Computed values

Compound, Space group, Theory, Volume [Å³ per atom], lab value
vanadia, P4/n, r2SCAN+U, 12.6, V2O5 (Pmmn): volume 12.91 Å³/atom (diffraction)
CoTiMoS6, R-3m, r2SCAN+rVV10, 17.6, -
Cs2LiTaSe4, Fddd, r2SCAN+rVV10, 34.6, -
Zn2Te3O8, C2/c, DFT-LDA, 13.8, volume 14.82 Å³/atom (diffraction)